First-principles data

formula; symmetry; case; theory; remark; result; experiment
CrC2; P6_222, #180; -; DFT-PBE; -; near-Fermi-level density of states (DOS, window half-width ≈ 0.2 eV) 0.504 states/eV per atom; -
ZrWSi2; P-6m2, #187; -; DFT (r2SCAN); -; "near-Fermi-level density of states (DOS, window half-width ≈ 0.2 eV) 0.745 states/eV per atom; mean Fermi speed 4.183 10⁵ m/s; ħω_p (directional average) 4.772 eV; ω_p (basal plane) 4.753 eV; c-axis Drude plasma frequency 4.811 eV; direction-averaged resistivity scaling figure of merit (ρ_0λ) 10.61 10⁻¹⁶ Ω m²"; -
FePd; R-3m, #166; (11-20) slab, 5.4 Å film; DFT-PBE; -; "near-Fermi-level density of states (DOS, window half-width ≈ 0.2 eV) 0.856 states/eV per atom; spin polarization near E_F -70.05 %; largest local magnetic moment (spin contribution) 3.049 μB"; -
FeSb; P63/mmc; -; LAK; not the ground state; "near-Fermi-level density of states (DOS, window half-width ≈ 0.2 eV) 1.275 states/eV per atom; mean Fermi speed 1.959 10⁵ m/s; spin polarization near E_F -74.19 %; largest local magnetic moment (spin contribution) 3.000 μB"; -
HfZrN2; P4/mmm; on the lattice of HfZrC2; DFT-PBEsol; -; "near-Fermi-level density of states (DOS, window half-width ≈ 0.2 eV) 0.337 states/eV per atom; mean Fermi speed 9.454 10⁵ m/s; ħω_p (directional average) 8.598 eV; ω_p (basal plane) 8.596 eV; c-axis Drude plasma frequency 8.600 eV; direction-averaged resistivity scaling figure of merit (ρ_0λ) 6.818 10⁻¹⁶ Ω m²"; -
hexagonal NiS; -; at 10 GPa; DFT-PBEsol; -; "near-Fermi-level density of states (DOS, window half-width ≈ 0.2 eV) 0.574 states/eV per atom; mean Fermi speed 3.770 10⁵ m/s; ħω_p (directional average) 4.734 eV; ω_p (basal plane) 4.096 eV; c-axis Drude plasma frequency 5.801 eV; direction-averaged resistivity scaling figure of merit (ρ_0λ) 10.52 10⁻¹⁶ Ω m²"; -
fcc Ca; Fm-3m; at 2 GPa; DFT-PBEsol; -; "near-Fermi-level density of states (DOS, window half-width ≈ 0.2 eV) 1.152 states/eV per atom; mean Fermi speed 3.060 10⁵ m/s; ħω_p (directional average) 3.346 eV; direction-averaged resistivity scaling figure of merit (ρ_0λ) 12.93 10⁻¹⁶ Ω m²"; -
rock-salt LaS; Fm-3m; at 0.5 GPa; DFT (r2SCAN); -; "near-Fermi-level density of states (DOS, window half-width ≈ 0.2 eV) 0.546 states/eV per atom; mean Fermi speed 7.321 10⁵ m/s; ħω_p (directional average) 5.859 eV; direction-averaged resistivity scaling figure of merit (ρ_0λ) 11.23 10⁻¹⁶ Ω m²"; -
MgAg2In; Fm-3m, #225; -; DFT (LDA); -; "near-Fermi-level density of states (DOS, window half-width ≈ 0.2 eV) 0.202 states/eV per atom; mean Fermi speed 13.99 10⁵ m/s"; -
α-Ti; P63/mmc; -; DFT (r2SCAN); -; "near-Fermi-level density of states (DOS, window half-width ≈ 0.2 eV) 0.903 states/eV per atom; mean Fermi speed 3.017 10⁵ m/s; ħω_p (directional average) 3.904 eV; ω_p (basal plane) 3.839 eV; c-axis Drude plasma frequency 4.032 eV; direction-averaged resistivity scaling figure of merit (ρ_0λ) 12.08 10⁻¹⁶ Ω m²"; plasma energy = 2.52 eV (Drude fit by eye to infrared optical constants)
β-LiPb; Pm-3m; -; DFT (LDA); -; "near-Fermi-level density of states (DOS, window half-width ≈ 0.2 eV) 0.337 states/eV per atom; mean Fermi speed 14.14 10⁵ m/s"; -
Pt2Si; I4/mmm, #139; -1% biaxial strain in the (001) plane; DFT-PBEsol; -; "near-Fermi-level density of states (DOS, window half-width ≈ 0.2 eV) 0.239 states/eV per atom; mean Fermi speed 11.00 10⁵ m/s; ħω_p (directional average) 7.375 eV; ω_p (basal plane) 6.158 eV; c-axis Drude plasma frequency 9.344 eV; direction-averaged resistivity scaling figure of merit (ρ_0λ) 10.82 10⁻¹⁶ Ω m²"; -
CsCl-type LuHg; Pm-3m, #221; -; DFT-PBEsol; -; "near-Fermi-level density of states (DOS, window half-width ≈ 0.2 eV) 0.685 states/eV per atom; mean Fermi speed 5.274 10⁵ m/s; modulus of rigidity (Hill average) 33.32 GPa; polycrystalline Young's modulus (Hill) 88.00 GPa; elastic constant C11 108.6 GPa; elastic constant C12 68.39 GPa"; -
Sb2AlP3; I-4m2, #119; -; r2SCAN+D3(BJ); -; near-Fermi-level density of states (DOS, window half-width ≈ 0.2 eV) 0.236 states/eV per atom; -
HfNbC2; P4/mmm, #123; on the lattice of TaNbC2; DFT-PBEsol; -; "near-Fermi-level density of states (DOS, window half-width ≈ 0.2 eV) 0.284 states/eV per atom; mean Fermi speed 7.266 10⁵ m/s; ħω_p (directional average) 6.315 eV; ω_p (basal plane) 6.113 eV; c-axis Drude plasma frequency 6.702 eV; direction-averaged resistivity scaling figure of merit (ρ_0λ) 9.594 10⁻¹⁶ Ω m²"; -
TmCo3Ag2; P6/mmm, #191; -; DFT-PBEsol; -; "near-Fermi-level density of states (DOS, window half-width ≈ 0.2 eV) 2.462 states/eV per atom; spin polarization near E_F -24.45 %; largest local magnetic moment (spin contribution) 1.565 μB"; -
hexagonal close-packed Zn; -; -2.4% biaxial strain in the (0001) plane; DFT (r2SCAN); -; "near-Fermi-level density of states (DOS, window half-width ≈ 0.2 eV) 0.187 states/eV per atom; ħω_p (directional average) 9.059 eV; ω_p (basal plane) 8.631 eV; c-axis Drude plasma frequency 9.860 eV; direction-averaged resistivity scaling figure of merit (ρ_0λ) 9.567 10⁻¹⁶ Ω m²; (ρλ)_ab 10.01 10⁻¹⁶ Ω m²"; unstrained Zn (P63/mmc): plasma energy = 10 eV, plasma energy = 10.01 eV
face-centered cubic Pt; -; -0.8% uniaxial strain along [110]; DFT (r2SCAN); -; "near-Fermi-level density of states (DOS, window half-width ≈ 0.2 eV) 1.740 states/eV per atom; mean Fermi speed 4.352 10⁵ m/s; ħω_p (directional average) 8.860 eV; direction-averaged resistivity scaling figure of merit (ρ_0λ) 3.619 10⁻¹⁶ Ω m²; strain-induced change in total energy 0.446 meV/atom; uniaxial stress (+ tensile, − compressive) -1.280 GPa"; unstrained Pt (Fm-3m): plasma energy = 5.1 eV
HfTe2; -; sheet, two layers, parallel, Te over Te; PBE+D3(BJ); -; "near-Fermi-level density of states (DOS, window half-width ≈ 0.2 eV) 0.270 states/eV per atom; interlayer binding energy of the bilayer 0.300 J/m2"; -
SrSi2; R-3m, #166; -; DFT-PBE; -; "near-Fermi-level density of states (DOS, window half-width ≈ 0.2 eV) 0.208 states/eV per atom; mean Fermi speed 4.328 10⁵ m/s"; -
LuAuSn; F-43m; -; DFT-PBEsol; -; "near-Fermi-level density of states (DOS, window half-width ≈ 0.2 eV) 0.072 states/eV per atom; modulus of rigidity (Hill average) 47.26 GPa; polycrystalline Young's modulus (Hill) 121.9 GPa; elastic constant C11 147.9 GPa; elastic constant C12 70.74 GPa; elastic constant C44 54.15 GPa"; -
CoTi2; Fm-3m, #225; -; DFT-PBEsol; -; "near-Fermi-level density of states (DOS, window half-width ≈ 0.2 eV) 0.955 states/eV per atom; ħω_p (directional average) 4.529 eV; direction-averaged resistivity scaling figure of merit (ρ_0λ) 8.199 10⁻¹⁶ Ω m²"; -
SiSn; Fm-3m; -; DFT-PBE; doubtful: the k-mesh, or the interpolation on it, may be too coarse; "near-Fermi-level density of states (DOS, window half-width ≈ 0.2 eV) 0.527 states/eV per atom; mean Fermi speed 12.75 10⁵ m/s"; -
tetrataenite (NiFe); -; -; DFT-PBE; -; "near-Fermi-level density of states (DOS, window half-width ≈ 0.2 eV) 0.586 states/eV per atom; mean Fermi speed 4.887 10⁵ m/s; spin polarization near E_F -39.75 %; largest local magnetic moment (spin contribution) 2.724 μB"; NiFe (alloy, Fm-3m): ordered moment = 2.6 μB (for Fe, neutron diffuse scattering)
LaIrSi3; I4mm, #107; -1% biaxial strain in the (001) plane; DFT (r2SCAN); -; "near-Fermi-level density of states (DOS, window half-width ≈ 0.2 eV) 0.296 states/eV per atom; strain-induced change in total energy 2.678 meV/atom; mean biaxial stress (tension positive) -2.412 GPa"; -
RhGa3; Pm-3m; -; WC; -; near-Fermi-level density of states (DOS, window half-width ≈ 0.2 eV) 0.559 states/eV per atom; -
NbTaN2; P-3m1; on the lattice of HfTaN2; DFT (r2SCAN); -; "near-Fermi-level density of states (DOS, window half-width ≈ 0.2 eV) 0.329 states/eV per atom; mean Fermi speed 3.857 10⁵ m/s; ħω_p (directional average) 4.229 eV; ω_p (basal plane) 4.579 eV; c-axis Drude plasma frequency 3.425 eV; direction-averaged resistivity scaling figure of merit (ρ_0λ) 16.57 10⁻¹⁶ Ω m²"; -
B2 MgAg; Pm-3m, #221; -; DFT-PBEsol; -; "near-Fermi-level density of states (DOS, window half-width ≈ 0.2 eV) 0.280 states/eV per atom; mean Fermi speed 12.72 10⁵ m/s; modulus of rigidity (Hill average) 31.84 GPa; polycrystalline Young's modulus (Hill) 83.42 GPa; elastic constant C11 90.99 GPa; elastic constant C12 64.15 GPa"; C11 = 84 GPa (B2, single crystal, 298 K), C12 = 56 GPa (B2, single crystal, 298 K)
PrPdInO4; I4mm; -; DFT (r2SCAN); -; "near-Fermi-level density of states (DOS, window half-width ≈ 0.2 eV) 1.185 states/eV per atom; spin polarization near E_F 95.09 %; largest local magnetic moment (spin contribution) 1.673 μB"; -
Ta2Nb3; R-3m; on the lattice of Ta2Mo3; DFT-PBEsol; -; "near-Fermi-level density of states (DOS, window half-width ≈ 0.2 eV) 1.186 states/eV per atom; ħω_p (directional average) 8.098 eV; ω_p (basal plane) 8.177 eV; c-axis Drude plasma frequency 7.940 eV; direction-averaged resistivity scaling figure of merit (ρ_0λ) 4.944 10⁻¹⁶ Ω m²; (ρλ)_ab 4.941 10⁻¹⁶ Ω m²"; -
SrZn5; P6/mmm; on the lattice of SrAg5; DFT-PBEsol; -; "near-Fermi-level density of states (DOS, window half-width ≈ 0.2 eV) 0.427 states/eV per atom; ħω_p (directional average) 5.686 eV; ω_p (basal plane) 5.285 eV; c-axis Drude plasma frequency 6.414 eV; direction-averaged resistivity scaling figure of merit (ρ_0λ) 13.23 10⁻¹⁶ Ω m²; (ρλ)_ab 14.88 10⁻¹⁶ Ω m²"; -
Heusler LiAg2Sn; Fm-3m, #225; -; DFT (LDA); -; "near-Fermi-level density of states (DOS, window half-width ≈ 0.2 eV) 0.232 states/eV per atom; mean Fermi speed 11.94 10⁵ m/s"; -